When ZrNi12Al3 in P4/mmm is calculated with r2SCAN meta-GGA, the E above hull is 10 meV/atom, the cohesive energy is 4.94 eV/atom, the DOS at the Fermi level is 0.57 per eV per atom, the band-structure Sommerfeld coefficient γ$_{band}$ is 21.4 mJ/(mol K²) and the calculated density is 7.96 g/cc.
We ran r²SCAN, harmonic on Ti3Zn2O in P4132 and found that its S$_{vib}$(298 K, r2SCAN) is 148.2 J/(mol K), its highest q = 0 phonon frequency from the analytic part of the r2SCAN dynamical matrix is 489 cm-1, its phonon ω$_{min}$ (r2SCAN, negative if imaginary, else 0) is 0 cm-1, its lowest Γ-point optical phonon frequency (r2SCAN, negative if imaginary) is 123 cm-1, its ⟨ω$_{ph}$⟩ (r2SCAN) is 245 cm-1 and its DFT-r2SCAN zero point energy is 45.5 meV/atom.
When Pd$_2$Ni$_2$Pt$_4$Mg in Imm2 is calculated with PBEsol+DMFT, the electronic specific-heat coefficient γ is 42.381 mJ/(mol K²).
When Pt$_4$Sc$_3$Y$_2$ in P2$_1$/c is calculated with r2SCAN meta-GGA, the E above hull is 0.0 meV/atom, the cohesive energy is 6.05 eV/atom, the DOS at the Fermi level is 0.67 per eV per atom, the band-structure Sommerfeld coefficient γ$_{band}$ is 14.22 mJ/(mol K²), the calculated density is 9.78 g/cc and the DFT+SOC formation energy is -1.249 eV/atom.
We ran r2SCAN meta-GGA on Zr4MoCu3 in P4/mmm and found that its E above hull is 55 meV/atom, its cohesive energy is 5.11 eV/atom, its DOS at the Fermi level is 0.67 per eV per atom, its band-structure Sommerfeld coefficient γ$_{band}$ is 12.72 mJ/(mol K²) and its calculated density is 7.63 g/cc.
We ran r2SCAN meta-GGA on YMg3Pd2 in P6/mmm and found that its E above hull is 71 meV/atom, its cohesive energy is 3.45 eV/atom, its DOS at the Fermi level is 0.51 per eV per atom, its band-structure Sommerfeld coefficient γ$_{band}$ is 7.20 mJ/(mol K²) and its calculated density is 5.19 g/cc.
We ran r2SCAN meta-GGA on CaGe2NbO7 in C2 and found that its vibrational entropy S$_{vib}$ at T = 50 K is 15 J/(mol K), its vibrational entropy S$_{vib}$ at T = 100 K is 56 J/(mol K), its vibrational entropy S$_{vib}$ at T = 200 K is 142 J/(mol K), its vibrational entropy S$_{vib}$ at T = 298 K is 216 J/(mol K), its vibrational entropy S$_{vib}$ at T = 600 K is 376 J/(mol K) and its vibrational entropy S$_{vib}$ at T = 1000 K is 508 J/(mol K).
When ScHfCuZn in F-43m is calculated with r2SCAN meta-GGA, the E above hull is 88 meV/atom, the cohesive energy is 4.14 eV/atom, the DOS at the Fermi level is 0.89 per eV per atom, the band-structure Sommerfeld coefficient γ$_{band}$ is 8.40 mJ/(mol K²), the calculated density is 8.39 g/cc and the DFT+SOC formation energy is -0.203 eV/atom.
We ran r2SCAN meta-GGA on BiY$_3$O$_3$ in C2/m and found that its heat capacity at constant volume (50 K) is 41.3 J/(mol K), its heat capacity at constant volume (100 K) is 85.4 J/(mol K), its heat capacity at constant volume (200 K) is 132.3 J/(mol K), its heat capacity at constant volume (298 K) is 151.9 J/(mol K), its heat capacity at constant volume (600 K) is 168.0 J/(mol K) and its heat capacity at constant volume (1000 K) is 172.2 J/(mol K).
We ran r2SCAN meta-GGA on AlAu$_4$Li$_3$ in I4/mmm and found that its E above hull is 3 meV/atom, its cohesive energy is 3.30 eV/atom, its DOS at the Fermi level is 0.24 per eV per atom, its band-structure Sommerfeld coefficient γ$_{band}$ is 4.48 mJ/(mol K²), its calculated density is 11.63 g/cc and its DFT+SOC formation energy is -0.553 eV/atom.
When Ga$_5$Pd$_{13}$ in C2/m is calculated with r2SCAN meta-GGA, the E above hull is 0.0 meV/atom, the cohesive energy is 4.31 eV/atom, the DOS at the Fermi level is 0.24 per eV per atom, the band-structure Sommerfeld coefficient γ$_{band}$ is 10.4 mJ/(mol K²) and the calculated density is 10.9 g/cc.
We ran PBEsol+DMFT on a (100) slab of AlCuCo in P2$_1$/m (t$_{film}$ = 3.8 Å) and found that its electronic specific-heat coefficient γ is 68.49 mJ/(mol K²).
When FeLaGe$_2$ in P2$_1$/m is calculated with PBEsol+DMFT, the electronic specific-heat coefficient γ is 6.004 mJ/(mol K²).
When Ti$_2$LiN$_3$ in Immm is calculated with first-order quasi-harmonic phonons in HSE06 (with r²SCAN's k-mesh correction), the average linear thermal expansion coefficient at room temperature (HSE06) is 12.7 10⁻⁶/K, the mean α$_L$ (HSE06, 300–1000 K) is 14.6 10⁻⁶/K, the average Grüneisen parameter at room temperature (HSE06) is 2.58, the isochoric temperature derivative of pressure at room temperature from the HSE06 hybrid functional is 8.27 MPa/K, the K$_R$ (300 K, HSE06) is 211.4 GPa and the constant-pressure heat capacity C$_p$ at room temperature (HSE06) is 110.4 J/(mol K).
We ran r2SCAN meta-GGA on Cr$_3$ZrGe$_2$ in P6$_3$/mmc and found that its E above hull is 91 meV/atom, its cohesive energy is 4.22 eV/atom, its DOS at the Fermi level is 0.41 per eV per atom, its band-structure Sommerfeld coefficient γ$_{band}$ is 5.76 mJ/(mol K²) and its calculated density is 6.94 g/cc.
When Zr6C2O3N in C2/m is calculated with r2SCAN meta-GGA, the E above hull is 66 meV/atom, the cohesive energy is 7.31 eV/atom, the DOS at the Fermi level is 0.31 per eV per atom, the band-structure Sommerfeld coefficient γ$_{band}$ is 8.9 mJ/(mol K²) and the calculated density is 7.02 g/cc.
When Al$_3$ZnCo$_2$ in P4/mmm is calculated with PBEsol+DMFT, the electronic specific-heat coefficient γ is 18.114 mJ/(mol K²).
When SrPd4Si4 in P42/nmc is calculated with r2SCAN meta-GGA, the E above hull is 49 meV/atom, the cohesive energy is 4.71 eV/atom, the DOS at the Fermi level is 0.30 per eV per atom, the band-structure Sommerfeld coefficient γ$_{band}$ is 6.48 mJ/(mol K²) and the calculated density is 6.85 g/cc.
We ran r²SCAN+U on GdNi2O4 in Fd-3m and found that its E above hull is 192 meV/atom, its DOS at the Fermi level is 0.52 per eV per atom, its band-structure Sommerfeld coefficient γ$_{band}$ is 8.54 mJ/(mol K²) and its calculated density is 6.77 g/cc.
When AlMn$_6$Ge in Pm$\bar{3}$ is calculated with r2SCAN meta-GGA, the E above hull is 74 meV/atom, the cohesive energy is 3.45 eV/atom, the DOS at the Fermi level is 0.56 per eV per atom, the band-structure Sommerfeld coefficient γ$_{band}$ is 10.56 mJ/(mol K²) and the calculated density is 6.28 g/cc.
We ran r2SCAN meta-GGA on AlPdMgSc in F$\bar{4}$3m and found that its E above hull is 97 meV/atom, its cohesive energy is 3.95 eV/atom, its DOS at the Fermi level is 0.23 per eV per atom, its band-structure Sommerfeld coefficient γ$_{band}$ is 2.12 mJ/(mol K²) and its calculated density is 4.95 g/cc.
We ran r2SCAN meta-GGA on GdScO3 in Pnma and found that its equilibrium volume at room temperature is 12.64 Å³ per atom, its density at room temperature is 6.57 g/cc, its static bulk modulus B$_0$ is 176 GPa, its modulus of hydrostatic compression at a temperature of 0 K is 172 GPa, its modulus of hydrostatic compression at a temperature of 300 K is 169 GPa and its Cp at room temperature is 101.0 J/(mol K). Measurements on it find a volume of 12.47 Å³/atom (diffraction) and a density of 6.638 g/cm³ (perovskite, from unit-cell volume).
When triclinic CaSi$_2$O$_5$ is calculated with r²SCAN, quasi-harmonic to first order, at constant pressure, with the electrons' part, if any, the r2SCAN-calculated heat capacity Cp at room temperature is 128.8 J/(mol K).
When Co$_4$ZrHf in F$\bar{4}$3m is calculated with PBEsol+DMFT, the electronic specific-heat coefficient γ is 27.582 mJ/(mol K²).
We ran r2SCAN meta-GGA on Be$_3$SrO$_4$ in P$\bar{6}$2c and found that its vibrational entropy S$_{vib}$ at T = 50 K is 4.8 J/(mol K), its vibrational entropy S$_{vib}$ at T = 100 K is 22.4 J/(mol K), its vibrational entropy S$_{vib}$ at T = 200 K is 64.8 J/(mol K), its vibrational entropy S$_{vib}$ at T = 298 K is 105.6 J/(mol K), its vibrational entropy S$_{vib}$ at T = 600 K is 209.6 J/(mol K) and its vibrational entropy S$_{vib}$ at T = 1000 K is 301.6 J/(mol K).
When Pt$_6$MgY in P4/mmm is calculated with r2SCAN meta-GGA, the E above hull is 8 meV/atom, the cohesive energy is 5.82 eV/atom, the DOS at the Fermi level is 0.85 per eV per atom, the band-structure Sommerfeld coefficient γ$_{band}$ is 16.00 mJ/(mol K²), the calculated density is 16.46 g/cc and the DFT+SOC formation energy is -0.795 eV/atom.
When Zn$_6$Au$_5$Ni in Immm is calculated with r2SCAN meta-GGA, the E above hull is 32 meV/atom, the cohesive energy is 2.75 eV/atom, the DOS at the Fermi level is 0.27 per eV per atom, the band-structure Sommerfeld coefficient γ$_{band}$ is 7.6 mJ/(mol K²), the calculated density is 13.27 g/cc and the DFT+SOC formation energy is -0.210 eV/atom.
We ran r2SCAN meta-GGA on Ga$_2$In$_2$Pt$_3$ in C2/m and found that its E above hull is 67 meV/atom, its cohesive energy is 4.53 eV/atom, its DOS at the Fermi level is 0.30 per eV per atom, its band-structure Sommerfeld coefficient γ$_{band}$ is 4.90 mJ/(mol K²), its calculated density is 12.61 g/cc and its DFT+SOC formation energy is -0.572 eV/atom.
We ran r2SCAN meta-GGA on Pt$_{12}$PdMg$_3$ in P4/mmm and found that its E above hull is 0.0 meV/atom, its cohesive energy is 5.33 eV/atom, its DOS at the Fermi level is 0.82 per eV per atom, its band-structure Sommerfeld coefficient γ$_{band}$ is 30.7 mJ/(mol K²), its calculated density is 17.27 g/cc and its DFT+SOC formation energy is -0.467 eV/atom.
We ran r2SCAN meta-GGA on Heusler AlNbNi$_2$ and found that its E above hull is 19 meV/atom, its cohesive energy is 5.28 eV/atom, its DOS at the Fermi level is 0.54 per eV per atom, its band-structure Sommerfeld coefficient γ$_{band}$ is 5.12 mJ/(mol K²) and its calculated density is 7.49 g/cc. As measured, it has a Sommerfeld coefficient of 8 mJ/(mol K²) (Heusler).
When MoS2 in R-3m is calculated with PBEsol+DMFT, the electronic specific-heat coefficient γ is 2.907 mJ/(mol K²).
When V$_4$SiTe$_4$S$_4$ in F$\bar{4}$3m is calculated with r2SCAN meta-GGA, the heat capacity at constant volume (50 K) is 83 J/(mol K), the heat capacity at constant volume (100 K) is 177 J/(mol K), the heat capacity at constant volume (200 K) is 264 J/(mol K), the heat capacity at constant volume (298 K) is 294 J/(mol K), the heat capacity at constant volume (600 K) is 316 J/(mol K) and the heat capacity at constant volume (1000 K) is 321 J/(mol K).